Within r2SCAN, Rb2UO4 (space group I4/mmm, No. 139) (T = 600 K) is found to have a phononic part of the thermal conductivity for heat flow along the crystallographic a axis of 2.2 W/m·K, a LTC along the b-axis of 2.2 W/m·K and a phonon thermal conductivity parallel to c of 1.0 W/m·K. Within r2SCAN+U, Cr2VMoO6 (space group R3) (at 300 K) is found to have a lattice thermal conductivity of 17 W/m·K, a lattice thermal conductivity κl in the absence of isotopic disorder of 18 W/m·K, a lattice thermal conductivity at a grain size of 100 nm of 9.6 W/m·K, a lattice contribution to the thermal diffusivity of 5.8 mm²/s, a heat capacity at constant volume (Cv) of 2.95 MJ/(m³ K) and an anharmonic phonon linewidth as a percentage of phonon frequency (weighted by heat capacity) of 0.95. RuB (space group P-6m2) (at 600 K) was studied in r2SCAN (remark: metallic, and in good metals electrons carry most of the heat; by r2SCAN, their part is 110 W/(m K) at 300 K; the lattice part leaves out scattering by electrons, so may be too high), where its phononic part of the thermal conductivity for heat flow along the crystallographic a axis equals 34 W/m·K, its LTC along the b-axis equals 34 W/m·K and its phonon thermal conductivity parallel to c equals 51 W/m·K. Within r2SCAN+rVV10, CaMg2Bi2 (space group P-3m1, No. 164) (T = 300 K) is found to have a lattice thermal conductivity of 5.1 W/m·K, a lattice thermal conductivity κl in the absence of isotopic disorder of 5.1 W/m·K, a lattice thermal conductivity at a grain size of 100 nm of 3.0 W/m·K, a lattice contribution to the thermal diffusivity of 3.8 mm²/s, a heat capacity at constant volume (Cv) of 1.33 MJ/(m³ K) and an anharmonic phonon linewidth as a percentage of phonon frequency (weighted by heat capacity) of 1.4. Experiment gives CaMg2Bi2 (P-3m1) a thermal conductivity of 2.91 W/(m K) (polycrystal, 295 K, less the electrons' part, measured total less Wiedemann-Franz electronic part). Ba3P6O6N8 (space group P-3, No. 147) (T = 300 K) was studied in r2SCAN, where its phononic part of the thermal conductivity for heat flow along the crystallographic a axis equals 4.8 W/m·K, its LTC along the b-axis equals 4.8 W/m·K and its phonon thermal conductivity parallel to c equals 3.0 W/m·K. Within r2SCAN, melilite-type La2Be2GeO7 (T = 600 K) is found to have a lattice thermal conductivity of 3.5 W/m·K, a lattice thermal conductivity κl in the absence of isotopic disorder of 3.6 W/m·K, a lattice thermal conductivity at a grain size of 100 nm of 2.6 W/m·K, a lattice contribution to the thermal diffusivity of 1.2 mm²/s, a heat capacity at constant volume (Cv) of 3.06 MJ/(m³ K) and an anharmonic phonon linewidth as a percentage of phonon frequency (weighted by heat capacity) of 4.5. Within r2SCAN, half-Heusler TiPdSn (space group F-43m) (at 300 K) is found to have a lattice thermal conductivity of 15 W/m·K, a lattice thermal conductivity κl in the absence of isotopic disorder of 15 W/m·K, a lattice thermal conductivity at a grain size of 100 nm of 7.0 W/m·K, a lattice contribution to the thermal diffusivity of 7.3 mm²/s, a heat capacity at constant volume (Cv) of 1.99 MJ/(m³ K) and an anharmonic phonon linewidth as a percentage of phonon frequency (weighted by heat capacity) of 0.57. NaNd2OsO6 (space group P21/c, No. 14) (T = 600 K) was studied in r2SCAN, where its lattice thermal conductivity equals 1.7 W/m·K, its lattice thermal conductivity κl in the absence of isotopic disorder equals 1.7 W/m·K, its lattice thermal conductivity at a grain size of 100 nm equals 1.5 W/m·K, its lattice contribution to the thermal diffusivity equals 0.58 mm²/s, its heat capacity at constant volume (Cv) equals 2.99 MJ/(m³ K) and its anharmonic phonon linewidth as a percentage of phonon frequency (weighted by heat capacity) equals 6.3.